crystal; space group; expt.; method; result
Nb2CN; R-3m; -; r2SCAN+rVV10; net magnetic moment μ 0.0 μB/atom
triclinic YbMo6S8; P-1, no. 2; -; r2SCAN; net magnetic moment μ 0.0 μB/atom
Sr2PH; R-3m; -; r2SCAN+rVV10; net magnetic moment μ 0.0 μB/atom
cubic KIr4O8; F-43m, no. 216; -; PBEsol; "maximum local moment m_max 0.06 μB; μ_0M_s 0.03 T; Fermi-level spin polarization magnitude 18 %"
hexagonal close-packed Re; -; volume = 14.71 Å³/atom (diffraction); vdW-DF-C09; cell volume per atom 15 A^3/atom
monoclinic RaSrSnO4; C2/m, no. 12; -; HSE06; HSE06 band gap 4.06 eV
antifluorite Rb2Te; -; -; PBEsol; computed minimum direct band gap 2.143 eV
orthorhombic BaCu2TiS4; Pma2, no. 28; -; PBE; "ρ_calc 3.76 g/cc; decomposition energy (negative if stable) -38 meV per atom; cohesive energy (E_coh) 4.50 eV/atom"